Within r2SCAN+rVV10, SiAsSe in Pnna (T = 600 K) is found to have a cubic anharmonicity of the forces at classical thermal amplitudes as a percentage of the harmonic term of 21, a 100 × τ_4ph⁻¹/τ_total⁻¹ for heat-carrying modes of 16 and a 100 × κC/(κP + κC) of 6.
Y2Cu2S5 in P4_2/m was studied in r2SCAN meta-GGA, where its electronic DOS in a window of about ±0.4 eV centered on the Fermi energy equals 0.300 states/eV per atom, its elastic modulus C11 equals 109.6 GPa, its elastic modulus C12 equals 66.09 GPa, its elastic modulus C13 equals 51.23 GPa, its elastic modulus C33 equals 171.1 GPa and its elastic modulus C44 equals -11.17 GPa.
Within r2SCAN+rVV10, BiCu3O4 in Pmmn is found to have a formation energy from the elements of -0.8 eV per atom.
Within r2SCAN meta-GGA, PtAg5 in Cmmm is found to have an interband imaginary permittivity ε″ at 3 eV of 6.7 and an interband imaginary permittivity ε″ at 5 eV of 4.3.
TiTa6W5 in Immm was studied in r2SCAN meta-GGA, where its unscreened free-carrier plasma energy ħω_p equals 6.09 eV, its lowest principal unscreened plasma frequency equals 5.67 eV, its energy of the lowest-lying plasmon equals 23.39 eV, its −ε1/ε2 at 633 nm equals 0.08, its percentage of solar radiation absorbed by an opaque slab equals 36 % and its VLT (10 nm film) equals 28 %.
Within r2SCAN meta-GGA, the (102) surface of Lu2MoO6 in I-42m (ending in O (out of LuO2) over LuO (out of LuO2) and MoO2) is found to have a surface energy γ of 0.9 J m-2.
BaMg2Ge2 in I4/mmm was studied in r2SCAN meta-GGA, where its bare plasma frequency ωpl equals 1.95 eV, its RMS Fermi velocity equals 4.64 ×10⁵ m/s, its interconnect figure of merit ρλ equals 63.3 ×10⁻¹⁶ Ω m², its ωp,min equals 1.93 eV, its plasma frequency along the direction where it is highest equals 1.98 eV and its ρλ product along the best axis equals 59.9 ×10⁻¹⁶ Ω m².
Within r2SCAN+U, Ba2CrF6 in Cmce is found to have a formation energy from the elements of -3.7 eV per atom.
SrV2O5 in Pmmn was studied in r2SCAN meta-GGA, where its Debye temperature derived from elastic moduli equals 459.3 K.
Within r2SCAN meta-GGA, a (111)-oriented AgCuTa2O6 surface in C2/m is found to have a surface energy γ of 0.6 J m-2.
Within r2SCAN meta-GGA, RhBi2 in P31m is found to have a V/N of 26 Å^3/atom. In the lab, RhBi2 (P21/c) shows a volume of 24.14 Å³/atom (diffraction).
Ca3InAs2N in Immm was studied in r2SCAN meta-GGA (remark: has imaginary modes), where its frequency of the most unstable phonon mode equals -38 cm^-1.
La2MgPt3Ge4 in P-4m2 was studied in r2SCAN meta-GGA, where its mean Bader basin volume V_Bader of La equals 21.6 Å³, its mean Bader basin volume V_Bader of Mg equals 6.1 Å³, its mean Bader basin volume V_Bader of Pt equals 24.6 Å³ and its mean Bader basin volume V_Bader of Ge equals 19.0 Å³.
Within DFT (PBEsol), IrAu3 in I4/mmm is found to have a directionally averaged resistivity–mean free path product of 10.10 10⁻¹⁶ Ω m², a (ρλ)_ab of 9.653 10⁻¹⁶ Ω m², a ρ0λ along c of 11.12 10⁻¹⁶ Ω m², a Hill-averaged Poisson ratio of 0.410, a polycrystalline longitudinal sound velocity of 3.671 km s⁻¹ and a transverse wave speed cT in a polycrystalline solid of 1.434 km s⁻¹.
C12H18Cl4N2 in P-1 was studied in r2SCAN+rVV10, where its effective mass of holes in the a direction equals 2.0 m0 and its effective hole mass at 5 degrees from the direction perpendicular to the a–c plane equals 47 m0.
Within r2SCAN with spin–orbit coupling, p-type transport in ordered GeTe0.5Se0.5 in Pm (remark: The undoped crystal's own electrons and holes change the coefficient by 10 μV/K or more up to 10¹⁸ per cm³ at 300 K, up to 10¹⁹ at 600 K and up to 10²⁰ at 900 K, and the second set's often at heavier doping and lower temperature too. Those values hang on the gap, and on giving electrons and holes the same relaxation time. r2SCAN usually makes a gap too narrow. HSE06 gives these bands a gap of 0.11 eV) is found to have a S (300 K, doping 1e+18 cm⁻³) of 85 uV/K, a S (300 K, doping 1e+19 cm⁻³) of 134 uV/K, a S (300 K, doping 1e+20 cm⁻³) of 100 uV/K and a S (300 K, doping 1e+21 cm⁻³) of 36 uV/K.
MgCdSi2As4 in I-4 was studied in HSE06 with spin–orbit coupling, where its undoped a-axis Seebeck coefficient at 900 K equals -412 uV/K.
Within r2SCAN meta-GGA, La2FeZnC in P4/mmm is found to have a number of electrons in occupied 5d states per La atom of 2.4, a centroid of the occupied La 5d PDOS (EF = 0) of -1.85 eV, a number of electrons in occupied 4f states per La atom of 0.2, a centroid of the occupied La 4f PDOS (EF = 0) of -1.46 eV, a number of electrons in occupied 3d states per Fe atom of 6.6 and a centroid of the occupied Fe 3d PDOS (EF = 0) of -2.15 eV.
RbCuAmS3 in Cmcm was studied in r2SCAN+rVV10, where its formation energy from the elements equals -1.4 eV per atom.
Ba8Ag2In in C2/m was studied in r2SCAN meta-GGA, where its electric field gradient Vzz at Ag equals -7.51 ×10²¹ V/m², its Ag-site field-gradient asymmetry parameter equals 0.37, its electric field gradient Vzz at In equals -1.21 ×10²¹ V/m², its In-site field-gradient asymmetry parameter equals 0.58, its magnitude of e²qQ/h at the In site equals 22.6 MHz and its highest pure quadrupole resonance frequency of indium equals 3.66 MHz.
TlLuO2 in R-3m was studied in r2SCAN meta-GGA, where its computed Kane parameter Ep for the transition across the lowest direct bandgap equals 1.42 eV.
Within r2SCAN+rVV10, the hexagonal NbN(10-10)/rhombohedral InSe(0001) interface is found to have a shortest nearest-neighbor distance across the interface of 3.24 Å and an interface dipole potential step ΔV of 0.03 eV.
Within r2SCAN+rVV10, Ce2SBr2 in R-3m is found to have a net spin moment of 0.0 μB per atom.
Mg incorporated on the Sr sublattice (Mg_Sr) (4-fold site) in SrHfO3 in Cmcm (on 1 of 8 sublattice sites) was studied in HSE06 hybrid DFT, where its ΔE_sub equals 2.1 eV.